1. triclinic MoNb₂O₈ (#1), point defect v_O, under growth conditions most conducive to the defect, on the 1a site at (1.0, 0.55, 0.0): r2SCAN with HSE06 band edges (remark: further charges may be stable) E_form at the VBM (q = +2) -3.85 eV
2. InGaAs₂(100) (P4̄m2) [zincblende (110)] on top of InAs(110) (F4̄3m): r2SCAN+rVV10 with dielectric-dependent hybrid r2SCAN band edges (remark: not checked against measurements) valence band offset of InGaAs₂ with respect to InAs 0.03 eV, conduction band offset of InGaAs₂ with respect to InAs 0.33 eV
3. trigonal Zn₈AgMg₃ (#156): DFT-r2SCAN perceptual lightness L* 90, redness (a*) 0.00, CIELAB b* (+ yellow, − blue) -1, C*_ab 1
4. rhombohedral Rh₂O₃ (#167): DFT-HSE06 computed minimum direct band gap 2.73 eV, theoretical density 8.10 g/cc, energy relative to the most stable decomposition products -153 meV atom⁻¹; vs measured: density 8.2 g/cm³ (hexagonal, 298 K); Rh2O3 (III, Pbca): band gap 1.2 eV
5. α-Bi₂Mg₃ (#164), n-type carriers: r2SCAN+SOC (remark: The undoped crystal's own electrons and holes change the coefficient by 10 μV/K or more up to 10²⁰ per cm³ at 300 K, up to 10²⁰ at 600 K and up to 10²⁰ at 900 K, and the second set's often at heavier doping and lower temperature too. Those values hang on the overlap, and on giving electrons and holes the same relaxation time. r2SCAN can close a real gap. HSE06 gives these bands no gap) peak relaxation-time-normalized power factor at 900 K with S at least 100 μV K⁻¹ in absolute value 67 ×10¹⁰ W/(m K² s)
6. FeNi3 (P4/mmm): DFT-r2SCAN Drude plasma frequency 6.94 eV, root-mean-square Fermi velocity 3.94 ×10⁵ m/s, ρλ 5.98 ×10⁻¹⁶ Ω m², minimum plasma energy ħω_p 6.25 eV, largest principal value of ω_p 7.25 eV, product of resistivity and electron mean free path along the most favourable axis 5.10 ×10⁻¹⁶ Ω m²
7. TiRu2AgAl2 (Cmmm): DFT-HSE06 volume 14 A^3/atom
8. Nb5Se4 (I4/m), Pt substituting for Nb (12-fold site), 10% Pt: DFT-HSE06 density of states within about 0.4 eV of the Fermi energy 0.377 states/eV per atom
9. Cs2PuO2Br4 (C2/m): DFT-r2SCAN (remark: doubtful: it includes the strain energy of another functional's geometry) ΔH_f -2.2 eV/atom
10. RbDyS2 (R-3m), Dy on Rb's site, in the growth that favours it most: r2SCAN+rVV10 with HSE06 band edges (remark: further charges may be stable) defect formation energy E^f for a mid-gap Fermi level -0.21 eV
11. monoclinic Hf₂TeSe (#7): DFT-r2SCAN ΔH_f -1.0 eV/atom
12. hexagonal SnTe₂ (#186): optB86b-vdW density of states within about 0.4 eV of the Fermi energy 0.557 states/eV per atom
13. CaMgSe2 (R-3m), F on Se's site: r2SCAN with HSE06 band edges (+/0) donor level above the valence band 3.09 eV, (+/0) donor level below the conduction band 0.28 eV, (0/-) acceptor level above the valence band 3.12 eV, (0/-) acceptor level below the conduction band 0.25 eV
14. rhombohedral Rh₉La₂Ba (#166): DFT-r2SCAN width of the hyperbolic region 0.00 eV, mean imaginary dielectric constant ε₂ due to interband transitions at wavelengths of 800 to 2500 nm 53
15. monoclinic La₂SrC₆ (#14), temperature: 300: Boltzmann equation in r2SCAN r2SCAN BTE lattice thermal conductivity at room temperature, averaged over x, y and z 3.21 W/(m·K), lattice contribution to the thermal conductivity along the least conducting axis at room temperature, calculated by solving the BTE with the r²SCAN functional 2.50 W/(m·K), highest-to-lowest directional ratio of lattice thermal conductivity κ_l at room temperature obtained by solving the BTE with r2SCAN force constants 1.47, mean relative phonon linewidth at room temperature (BTE, r2SCAN) 2.64 %, coherence fraction κ_C/(κ_P + κ_C) at room temperature from r2SCAN BTE calculations 6.96 %
16. strontianite (SrCO3) (Pnma), Ho on Sr's site, in the growth that favours it most: r2SCAN with HSE06 band edges defect formation energy E^f for a mid-gap Fermi level 0.62 eV
17. orthorhombic La₄SrP₅ (#71): r2SCAN+rVV10 (remark: metallic, and in good metals electrons carry most of the heat) B/G 2.06, v_l 4.92 km s⁻¹, shear wave velocity 2.67 km s⁻¹, mean sound speed 2.98 km s⁻¹, Θ_D 292 K, minimal lattice thermal conductivity (k_min) 0.62 W/(m·K)
18. orthorhombic Ti₃ZrC₄ (#47): DFT-HSE06 ΔH_f -1.0 eV/atom
19. Mg3Ag4Al (I4/mmm): r2SCAN+SOC (remark: doubtful: it includes the strain energy of another functional's geometry) ΔH_f -0.2 eV/atom
20. trigonal HgMgS₂ (#156): PET-OMAD-S (machine-learned potential) incompressibility 57 GPa
21. RbBaNpS4 (I4mm): r2SCAN+rVV10 mean net atomic charge of Rb from Bader analysis 0.83 e, mean net atomic charge of Ba from Bader analysis 1.55 e, mean net atomic charge of Np from Bader analysis 2.01 e, mean net atomic charge of S from Bader analysis -1.10 e
22. 2H-NbLiS₂: DFT-r2SCAN C11 204 GPa, C12 54.9 GPa, C13 35.0 GPa, C33 139 GPa, C44 49.6 GPa
23. tetragonal BiGaNi₅ (#123): DFT-r2SCAN width of the hyperbolic region 0.00 eV, mean imaginary dielectric constant ε₂ due to interband transitions at wavelengths of 800 to 2500 nm 66
24. orthorhombic SiS₂ (#33): DFT-r2SCAN (remark: without LO-TO splitting) ω_max(Γ) 572 1/cm; vs measured: SiS2 (bulk chain structure of edge-sharing tetrahedra, Ibam): highest zone-centre phonon 630 cm⁻¹ (Raman)
25. hexagonal TiRaGe₃O₉ (#188): DFT-r2SCAN closest Ge–O contact distance 1.73 angstrom, closest Ti–O contact distance 1.95 angstrom, closest Ra–O contact distance 2.86 angstrom
26. a-Ge₃₁As₂₅Sb₁₃Te₃₁ (at.%): r2SCAN+rVV10 (remark: a learned potential made the glass; this method failed its lab check; its conductivities tend to be low) k_AF (T = 300 K) 0.162 W/(m·K), thermal diffusivity at room temperature 0.119 mm²/s
27. a-Hf₀.₅₇Al₀.₄₃O₁.₃₄₃N₀.₂₉₅: r2SCAN+rVV10 (remark: a learned potential made the glass; this method failed its lab check; its conductivities tend to be low) k_AF (T = 300 K) 0.810 W/(m·K), thermal diffusivity at room temperature 0.328 mm²/s
28. monoclinic Y₂O₄ (#12): DFT-r2SCAN frequency of the strongest IR mode 302 1/cm, integrated IR intensity (strongest peak) 1030 km/mol, sum of infrared (IR) band intensities 3648 km/mol, maximum polar LO phonon wavenumber 595 1/cm
29. monoclinic C₁₃H₁₅Cl₄NO₄ (#4): r2SCAN+rVV10 mean net atomic charge of C from Bader analysis 0.37 e, mean net atomic charge of H from Bader analysis 0.13 e, mean net atomic charge of O from Bader analysis -1.23 e, mean net atomic charge of N from Bader analysis -1.18 e, mean net atomic charge of Cl from Bader analysis -0.18 e
30. WN2 (Fd-3m), O on N's site: DD-RSH-CAM (remark: further charges may be stable) (+/0) donor level above the valence band 1.81 eV, (+/0) donor level below the conduction band 0.00 eV
31. tetragonal PbMgTh (#139), (001) surface: DFT-r2SCAN surface formation energy 1.0 J/m²
32. rhombohedral La₃P₂ (#166): r2SCAN+rVV10 mean net atomic charge of La from Bader analysis 1.20 e, mean net atomic charge of P from Bader analysis -1.80 e